Within HSE06, Sr₃Fe₂TeO₉ (space group P3̄c1) is found to have a calculated bandgap energy of 4.06 eV.
Within r2SCAN, the Zr-Au-Zn compound Zr₂Au₃Zn₃ (space group R3m) is found to have a shear modulus μ of 23.2 GPa, a modulus of elasticity of 65.8 GPa, a Poisson's coefficient ν of 0.42, a crystal density of 11.6 g/cm3, a modulus of hydrostatic compression of 135 GPa and an A^U of 6.0.
Within r2SCAN with the coupling to phonons, GaAl₄B₆ (gallium aluminum boride) (space group R3̄m) (spin-orbit: if heavy) is found to have an electronic heat capacity coefficient calculated with r2SCAN, after any correction for spin-orbit interaction of 8.28 mJ/(mol K²).
Within r2SCAN, the Ba-Pd-Al compound BaPdAl₉ (space group P6₃/mmc) is found to have a density of states at the Fermi energy of 0.28 per eV per atom.
La at the Ge position (La(Ge)) in rhombohedral GeTe was studied in HSE06 (remark: further charges may be stable), where its (+/0) CTL above the VBM equals 0.73 eV and its (+/0) CTL below the CBM equals 0.00 eV.
Ra₃CaAm₂O₉ (radium calcium americium oxide) (space group P3̄m1) was studied in r2SCAN, where its heat of formation equals -2.92 eV atom⁻¹.
Within r2SCAN, KCa₇Si₃O₁₂F₃ (space group P31c) is found to have a heat of formation of -3.40 eV atom⁻¹.
Within r2SCAN, the Zr-Co-Ni compound Zr₈CoNi₂ (space group I4/mmm) is found to have a ρλ product along the least favorable axis of 18.9 ×10⁻¹⁶ Ω m².
Within r2SCAN, CsPdAlF₆ (cesium palladium aluminum fluoride) (space group Pnma) is found to have a splitting between the top valence band and the next same-spin band of 0.00 eV.
Within HSE06, a (001)-oriented surface of Gd-Ru-Sn compound GdRu₄Sn₆ (space group I4̄2m) (9.8 Å thick film) is found to have a calculated bandgap energy of 0.00 eV.
Within r2SCAN+rVV10, a-SiO₂-TiO₂-TeO₂ (molar ratio 34:7:59) (remark: a learned potential made the glass) is found to have a volumetric mass density of 4.44 g/cm3.
NiCr₂S₄ (nickel chromium sulfide) (space group C2/m) (T/K = 600) was studied in r2SCAN, where its 50% thermal conductivity accumulation frequency equals 74 cm-1 and its 90% thermal conductivity accumulation frequency equals 178 cm-1.
A (111)-oriented surface of monoclinic SrC₂ (terminated by C over Sr, from the bulk band edges) was studied in HSE06, where its VBM depth below vacuum equals 6.14 eV.
Within r2SCAN shifted to the HSE06 gap, TlNbF₆ (thallium niobium fluoride) (space group R3̄) is found to have a direct optical absorption onset E_onset at 1 μm⁻¹ of 5.32 eV, a calculated offset of the absorption onset above the band gap of 0.00 eV, a direct optical absorption onset E_onset at 10 μm⁻¹ of 5.42 eV, a linear absorption coefficient (direct transitions, 589 nm) of 0.00 per μm and a maximum theoretical PV efficiency for a 0.5-micrometer-thick absorber (direct absorption only) of 0.0 %.
rutile HfO₂ (space group P4₂/mnm) was studied in PBEsol, where its cell volume per atom equals 12.3 Å³/atom. Measurements on HfO2 (P21/c) find a volume of 11.53 Å³/atom (diffraction).
Within MACE-MPA-0 (machine-learned potential), SrGa₂O₄ (strontium gallium oxide) (space group Pnma) is found to have a lowest optical-branch frequency at the BZ center (negative for an imaginary mode) of 73.56 cm-1.
the Sc-Ru-In compound Sc₆RuIn₂ (space group P6̄2m) was studied in r2SCAN, where its Sc 3d orbital occupancy per atom equals 1.7, its occupied Sc 3d band centre relative to E_F equals -1.37 eV, its Ru 4d orbital occupancy per atom equals 7.6, its occupied Ru 4d band centre relative to E_F equals -2.27 eV, its In 5s orbital occupancy per atom equals 1.3 and its occupied In 5s band centre relative to E_F equals -5.69 eV.
Within r2SCAN, the Sr-Mg-Ga compound SrMg₂Ga (space group Cmcm) is found to have an elastic constant C44 of 18.4 GPa, an elastic constant C55 of 43.2 GPa and an elastic constant C66 of 29.3 GPa.
Na₂SrPuS₄ (sodium strontium plutonium sulfide) (space group P2/m) was studied in r2SCAN, where its saturation magnetization equals 0.24 T.
Within r2SCAN, In₃GaPSb₃ (space group Pm) is found to have a lowest optical-branch frequency at the BZ center (negative for an imaginary mode) of 30.97 cm-1.
Within r2SCAN, the Sc-Rh-Au compound ScRhAu₂ (space group P4/mmm) (remark: doubtful) is found to have a Fermi velocity averaged over the Fermi surface of 4.815 10⁵ m/s.
A Cu monovacancy (V(Cu)) in CuMg₂InS₄ (copper magnesium indium sulfide) (space group I4̄2m) (in the growth environment that most promotes this defect) was studied in r2SCAN with HSE06 band edges (remark: further charges may be stable), where its formation energy with the Fermi level at midgap equals 0.46 eV.
Within r2SCAN+D3(BJ), AgCuSc2S4 (space group I-42m) is found to have a cell volume per atom of 22.0 Å³/atom.
the Nb-W-Mo compound Nb₂W₃Mo (space group Imma) was studied in r2SCAN, where its unscreened free-carrier plasma energy ħω_p equals 7.32 eV, its minimum principal-axis bare plasma energy ħω_p,min equals 7.15 eV, its lowest plasmon energy ħω_pl equals 14.86 eV, its localized surface plasmon resonance quality factor −ε_1/ε_2 at 633 nm equals 0.19, its solar-weighted absorptance of an optically thick sample equals 34 % and its fraction of daylight transmitted by a 10-nm-thick film equals 19 %.